First-principles data

With r2SCAN meta-GGA, we obtain for OsGa2 (Fddd) a Vzz at the Ga nucleus of -7.95 ×10²¹ V/m², a Ga quadrupolar asymmetry parameter ηQ of 0.00, an abs(CQ) for Ga of 32.9 MHz and a frequency of the uppermost Ga NQR line of 16.4 MHz.
With r2SCAN meta-GGA, we obtain for La12In3Bi (P4/mmm) a second-order elastic constant C11 of 57.1 GPa, a second-order elastic constant C12 of 24.5 GPa, a second-order elastic constant C13 of 26.3 GPa, a second-order elastic constant C33 of 59.1 GPa, a second-order elastic constant C44 of 27.8 GPa and a second-order elastic constant C66 of 25.3 GPa.
With r²SCAN+rVV10, we obtain for AsTeSe (C2/m) an electron effective mass perpendicular to the bc plane of 0.24 m_e, a conduction-band effective mass along b of 0.45 m_e and an electron effective mass along c of 0.97 m_e.
With r²SCAN+rVV10 shifted to the HSE06 gap, we obtain for Cs2S5 (P212121) a computed offset of the absorption onset above the band gap of 0.03 eV, an optical absorption edge at 10 μm⁻¹ (direct transitions only) of 3.11 eV, a direct absorption coefficient at 589 nm of 0.00 per μm and a maximum theoretical PV efficiency for a 0.5-micrometer-thick absorber (direct absorption only) of 7.8 %.
Calculations on AuGaTe2 (I-42d) with r2SCAN meta-GGA yield a mean atomic volume of 30.1 Å³ per atom.
Calculations on P-3m1 Sc2C(10-10)/I-43d Bi4Ge3O12(110) with r²SCAN+rVV10 with HSE06 band edges (remark: this method failed a lab check: a barrier's change between two metals on one substrate) yield a barrier height ΦBn of 1.53 eV and a barrier height ΦBp of 3.05 eV.
Calculations on BaMnGe (P4/nmm) (3 GPa) with GGA-PBEsol yield a cell parameter a of 4.018 Å, a c-axis length of 8.105 Å, a crystal density of 6.723 g/cm³, a ⟨dNN⟩ of 2.679 Å, a minimum distance from Ba to its nearest neighbors of 3.178 Å and a longest Ba–X distance (X = first-shell neighbor) of 3.178 Å. Experiment gives BaMnGe (P4/nmm) at ambient pressure a = 4.521, c = 7.906 Å (diffraction).
Calculations on electrons in CsAuS (Cmcm) with HSE06+SOC yield a peak thermoelectric power factor per relaxation time at 300 K for a thermopower magnitude of 100 μV/K or more of 4.1 ×10¹⁰ W/(m K² s), a peak thermoelectric power factor per relaxation time at 600 K for a thermopower magnitude of 100 μV/K or more of 11 ×10¹⁰ W/(m K² s) and a peak thermoelectric power factor per relaxation time at 900 K for a thermopower magnitude of 100 μV/K or more of 28 ×10¹⁰ W/(m K² s).
Calculations on half-Heusler ZrCoAs (600 K) with r2SCAN meta-GGA yield a cubic force at classical thermal amplitudes (% of harmonic) of 16, a percentage share of four-phonon interactions in the scattering of heat-conducting phonons of 14 and an off-diagonal contribution to lattice thermal conductivity in percent of 1.
Calculations on CoCO3 (R-3c) with r²SCAN+U yield an average Bader volume per Co atom of 9.2 Å3, an average Bader volume per C atom of 2.8 Å3 and an average Bader volume per O atom of 11.6 Å3.
With r²SCAN+SOC, we obtain for Ba2GaSnAs (P21/m) (remark: The undoped crystal's own electrons and holes change the coefficient by 10 μV/K or more up to 10¹⁹ per cm³ at 300 K, up to 10²⁰ at 600 K and up to 10²⁰ at 900 K, and the second set's often at heavier doping and lower temperature too. Those values hang on the gap, and on giving electrons and holes the same relaxation time. r2SCAN usually makes a gap too narrow. HSE06 gives these bands a gap of 0.22 eV) a thermoelectric power of the undoped crystal along its lowest-resistivity direction at 300 K of 81 uV/K, a thermoelectric power of the undoped crystal along its lowest-resistivity direction at 600 K of 70 uV/K, a thermoelectric power of the undoped crystal along its lowest-resistivity direction at 900 K of 51 uV/K, a thermopower S at 300 K (undoped, direction of second-highest electrical conductivity) of -142 uV/K, a thermopower S at 600 K (undoped, direction of second-highest electrical conductivity) of -95 uV/K and a thermopower S at 900 K (undoped, direction of second-highest electrical conductivity) of -72 uV/K.
With r2SCAN meta-GGA, we obtain for La2Pd4Zn3Ga (P-4m2) (remark: metallic, and in good metals electrons carry most of the heat) a Pugh ratio (K/G) of 8.26, a longitudinal acoustic velocity of 3.74 km/s, a shear-wave speed cs of 1.21 km/s, a mean acoustic wave velocity of 1.38 km/s, a Debye temperature (ΘD) of 152 K and a minimum lattice thermal conductivity of 0.48 W/(m·K).